First-principles data

Within r²SCAN, the tetragonal Fe₂Pt(110) surface (space group I4/mmm) is found to have an E_surf of 2.00 J/m^2.

ZrSiC2 (space group P3m1) (-0.75% biaxial strain in the (0001) plane) was studied in GGA-PBEsol, where its volume equals 13.0 Å^3/atom.

CuAu₃(111) [Pm3̄m] with a Pd(111) [Fm3̄m] overlayer was studied in r2SCAN+rVV10, where its interface separation energy equals 3.46 J/m^2, its shortest nearest-neighbour distance across the interface equals 2.69 Å and its contact potential difference (CPD) equals 0.09 eV.

Within r2SCAN+rVV10, hexagonal Mg(BF₄)₃ (space group P6₃/m) is found to have a Js of 0.064 T and a degree of spin polarisation at the Fermi energy of -100 %.

anti-CdCl2-type Cs2O (space group R-3m) (+3% biaxial strain in the (0001) plane) was studied in PBE0@PBE, where its computed lowest direct bandgap equals 3.584 eV. Experiment gives unstrained Cs2O (R-3m) a smallest direct gap of 2.2 eV (powder, 4.2 K, optical absorption).

tetragonal BaNb₄O₅F (space group P4/mmm) was studied in r²SCAN, where its Drude plasma frequency equals 3.02 eV, its r.m.s. Fermi speed equals 5.11 ×10⁵ m/s, its bulk resistivity × electron mean free path equals 28.0 ×10⁻¹⁶ Ω m², its minimum plasma frequency equals 0.41 eV, its largest principal value of ωp equals 3.69 eV and its resistivity scaling figure of merit ρλ for the best axis equals 18.8 ×10⁻¹⁶ Ω m².

Within r²SCAN, the tetragonal NdMnPO(102) surface (space group P4/nmm) (top layer MnO, then P) (remark: 4f moments left out) is found to have an atom-projected moment m of the Mn atoms closest to the surface of 3.92 μ_B.

hexagonal BaCaGa₂Si₂ (space group P6₃/mmc) was studied in r²SCAN, where its maximum ρλ over the transport axes equals 34.0 ×10⁻¹⁶ Ω m².

Within HISS, tetragonal Mn₄GaC (space group I422) (remark: not the ground state; doubtful) is found to have a lowest zone-centre optic mode frequency (negative when imaginary) of -655.5 cm^-1.

SrTe(100) [Fm3̄m] covered by BaSe₃(001) [P4̄2₁m] was studied in r2SCAN+rVV10 with HSE06 band edges, where its barrier height for holes going from BaSe₃ to SrTe equals -1.16 eV and its barrier height for electrons going from SrTe to BaSe₃ equals -1.50 eV.

the orthorhombic LuPdGa₂(021) surface (space group Cmcm) was studied in r2SCAN+rVV10, where its work function Φ equals 3.82 eV.

rhombohedral HfTeH₂ (space group R3̄m) was studied in rVV10, where its volume equals 15.0 Å^3/atom.

orthorhombic Li₂AgRuF₈ (space group Cmmm) was studied in r2SCAN shifted to the HSE06 gap, where its index of refraction for a-polarized light (589 nm) equals 1.65, its refractive index n along [010] at λ = 589 nm equals 4.22 and its n (E ∥ c, λ = 589 nm) equals 0.09.

Within M06, In2GaAlP4 (space group Cm) (-3.6% biaxial strain in the (100) plane) is found to have a computed lowest direct bandgap of 2.282 eV.

Within GGA-PBEsol, rhombohedral Mg₂Zn₃S₃Te₂ (space group R3m) is found to have a hole eff. mass (directional harmonic avg.) of 0.289 m_0.

Within GGA-PBEsol, rhombohedral Pt₃Te₂ (space group R32) is found to have a B0 of 123 GPa.